TaMo5 [P4/mmm, #123]; DFT-r2SCAN; interband contribution to ε2 at 3 eV 23; interband contribution to ε2 at 5 eV 19
Ag2Sc2S3Se [C2, #5]; DFT-PBEsol; min. optical phonon freq. at Γ (imag. as negative) 15.45 cm⁻¹; ε∞ (isotropic average) 7.162; directionally averaged long-wavelength refractive index 2.676
orthorhombic yttrium molybdate [Pbcn, #60]; r²SCAN shifted to the HSE06 gap; direct-transition absorption onset at α = 1 × 10⁴ cm⁻¹ 5.57 eV; calculated absorption edge offset above Eg 0.10 eV; direct-transition absorption onset at α = 10 × 10⁴ cm⁻¹ 5.75 eV; 589 nm absorption coefficient due to k-conserving transitions 0.00 per μm; photovoltaic efficiency limit of a 0.5 μm film from direct optical transitions 0.0 %
NiMnO2F2 [Cmmm, #65]; DFT-HSE06 (remark: not the ground state); largest atomic spin magnetic moment 3.429 μB
tetragonal MgF2(110)/cubic Si(110) interface; r²SCAN+rVV10 with HSE06 band edges; VBM of MgF2 relative to Si -6.03 eV; CBM of MgF2 relative to Si 2.49 eV
AgCuF6 [R-3, #148], -1.2% (11-20) biaxial strain; r²SCAN+SOC; net magnetic moment μ 0.0 μB per atom
CuAu6Al2 [Fmmm, #69]; DFT-r2SCAN; free-carrier plasma energy without interband screening 7.87 eV; smallest principal value of unscreened ħω_p 7.76 eV; negative of the ratio of the real to the imaginary part of the permittivity at 633 nm 1.5; absorptance averaged over the solar spectrum in the opaque limit 22 %; visible light transmittance of a 10 nm film 35 %; hyperbolic spectral bandwidth Δ(ħω) 0.00 eV
Rh6ZnGa5 [Cmmm]; DFT-r2SCAN; atomic volume 13 Å3/atom
SrIrGa3Al [Pmma]; DFT-r2SCAN; interband contribution to ε2 at 0.5 eV 18; interband contribution to ε2 at 0.75 eV 13; interband contribution to ε2 at 1 eV 14; interband contribution to ε2 at 1.25 eV 16; interband contribution to ε2 at 1.5 eV 20; interband contribution to ε2 at 2 eV 26
Ba4AgIn3 [P4/mmm, #123]; DFT-r2SCAN; nearest-neighbour bond length d(Ba–Ag) 3.61 Å; nearest-neighbour bond length d(Ba–In) 3.67 Å
Zr2TaC3 [I4/mmm, #139]; DFT-r2SCAN; elastic constant C11 520 GPa; elastic constant C12 149 GPa; elastic constant C13 114 GPa; elastic constant C33 570 GPa; elastic constant C44 190 GPa; elastic constant C66 219 GPa
Na2SbAsTe4 [P2/m, #10]; r²SCAN+rVV10; E_above_hull 30 meV/atom; crystal binding energy relative to isolated atoms 2.73 eV atom⁻¹; ρ 5.26 g/cm3; spin-orbit-corrected formation energy per atom -0.453 eV atom⁻¹
Cs3Y2US6 [C2/m]; r²SCAN+rVV10; net magnetic moment μ 0.2 μB per atom
SiTe (silicon monotelluride) [Cmc21, #36]; r²SCAN+rVV10; net magnetic moment μ 0.0 μB per atom
RuSbTe [Pmn21, #31]; DFT-r2SCAN; average QTAIM atomic volume of Ru 18.3 Å3; average QTAIM atomic volume of Sb 23.7 Å3; average QTAIM atomic volume of Te 25.8 Å3
CdPSe3 on WTe2; r²SCAN+rVV10 with HSE06 band edges (remark: this method failed a lab check: barrier for holes); VBM of WTe2 relative to CdPSe3 1.495 eV
Cs3RbCl4 [Cmmm, #65]; PET-OMat-S (machine-learned potential); GH 6.33 GPa; Young's modulus (Voigt–Reuss–Hill average) 16.23 GPa; Poisson's ratio (Hill) 0.283; longitudinal sound velocity vl (polycrystalline) 2.619 km s⁻¹; isotropic aggregate VS 1.442 km s⁻¹; Debye temperature from elastic constants 136.9 K
R-3c AlF3(10-14) on Pmc21 ScAlN2(110) [wurtzite (10-10)]; r²SCAN+rVV10; work of separation 2.45 J/m^2; shortest distance across the interface 1.78 Å; interface dipole Δ 5.20 eV
Sc2S3 (scandium sesquisulfide) [R-3, #148]; DFT-r2SCAN; atomic volume 22 Å3/atom
BaAg2VS4 [I222, #23]; DFT-r2SCAN; μ_0M_s 0.062 T; spin polarization at EF 93 %
cubic iron germanide; vdW-DF-cx; site-resolved spin magnetic moment of Fe 1.11 μB; vs observed: ordered moment 1 μB (for Fe)
Mn2SnCl6 [P-31m]; r²SCAN+U+rVV10; elastic constant C11 65.6 GPa; elastic constant C12 36.0 GPa; elastic constant C13 32.4 GPa; elastic constant C33 48.9 GPa; elastic constant C44 18.4 GPa; elastic constant C15 -7.4 GPa
Mn2HfWO8 [Cmmm, #65]; r²SCAN+U; bulk/shear modulus ratio 1.99; longitudinal sound velocity 6.10 km s⁻¹; sound velocity vT (shear mode) 3.35 km s⁻¹; average sound velocity 3.73 km s⁻¹; θD 492 K; glass limit of κ_lat 1.4 W/(m K)
VZn3 [P4/mmm]; DFT-r2SCAN (remark: metallic, and in good metals electrons carry most of the heat); bulk/shear modulus ratio 1.49; longitudinal sound velocity 5.18 km s⁻¹; sound velocity vT (shear mode) 3.08 km s⁻¹; average sound velocity 3.41 km s⁻¹; θD 422 K; glass limit of κ_lat 1.1 W/(m K)
Y4Mg3Ni2 [P2/m, #10]; DFT-r2SCAN; 450 nm reflectance 50 %; 550 nm reflectance 53 %; 633 nm reflectance 57 %; 650 nm reflectance 57 %
HfCoIrZn [F-43m]; DFT-r2SCAN; max. atomic-sphere spin moment ms 1.23 μB
HfNi3 [P63/mmc, #194]; DFT-r2SCAN; atomic volume 13 Å3/atom
Pd2Au3Bi2 [P-1, #2]; DFT-r2SCAN; unscreened plasma frequency 4.92 eV; Fermi-surface rms average of vF 6.97 ×10⁵ m/s; figure of merit ρ0λ 14.9 ×10⁻¹⁶ Ω m²; minimum plasma frequency 4.20 eV; maximum plasma frequency 5.37 eV; ρλ product along the best axis 12.9 ×10⁻¹⁶ Ω m²
Nb6Ir7Al16 [Fm-3m, #225]; DFT-r2SCAN; Nb 4d contribution to N(EF) in states per eV per Nb atom 0.88; Ir 5d contribution to N(EF) in states per eV per Ir atom 0.29; Al 3p contribution to N(EF) in states per eV per Al atom 0.19
SeO2 (selenium(IV) oxide) [P42/mbc, #135]; r²SCAN+rVV10; E_above_hull 0.0 meV/atom; crystal binding energy relative to isolated atoms 3.55 eV atom⁻¹; ρ 4.24 g/cm3; vs observed: density 4.161 g/cm³ (downeyite, X-ray)
cubic germanium monotelluride, start: r²SCAN; G0W0's levels and their symmetry (from r²SCAN, with HSE06's spin-orbit coupling); G0W0 class margin 0.23 eV; signed inversion gap at the G0W0 level (negative when bands are inverted) 0.23 eV
alpha-Al2O3 [R-3c], F on O's site next to a vacancy of Al; DFT-HSE06 (remark: shallow levels aren't counted); min. stable charge state -2 e